composition & method & unit cell volume [Å³] \\
\hline
K2Pb(SeO4)2 (R-3m, hexagonal axes, 39 atoms per cell, 298 K, powder X-ray diffraction) & experiment & 596 \\
Pr2Zn3Ge6 (Cmcm, Z = 4, 293 K, diffraction) & experiment & 871 \\
MnO2 (Pnma, 12 atoms per cell, diffraction) & experiment & 118 \\
C5H4O4N2 (P212121, 60 atoms per cell, 293 K, diffraction) & experiment & 637 \\
LaCuSO (P4/nmm, 8 atoms per cell) & experiment & 136 \\
C8H4CuN4NiS4 (P42/mmc, Z = 2, 298 K, diffraction) & experiment & 750 \\
HoSi2Ni10 (P4/nmm, Z = 2, diffraction) & experiment & 311 \\
NdMnSi (P4/nmm, Z = 2, powder X-ray diffraction) & experiment & 122 \\
NbP (NbP type, room-temperature phase, I41md, 8 atoms per cell) & experiment & 126 \\
Ba2H14Cl4O15 (C2/c, Z = 4, 150 K, diffraction) & experiment & 1590 \\
Sc3In (P63/mmc, 8 atoms per cell, diffraction) & experiment & 185 \\
KAlSiO4 (kalsilite, P63, Z = 2) & experiment & 200 \\
RbHSO4 (P21/c, Z = 8, diffraction) & experiment & 842 \\
Tm5Si2Sb2 (Cmce, Z = 4, diffraction) & experiment & 883 \\
MnHO2 (Pnma, Z = 4, diffraction) & experiment & 140 \\
K2S (antifluorite, Fm-3m, 12 atoms per cell) & experiment & 404 \\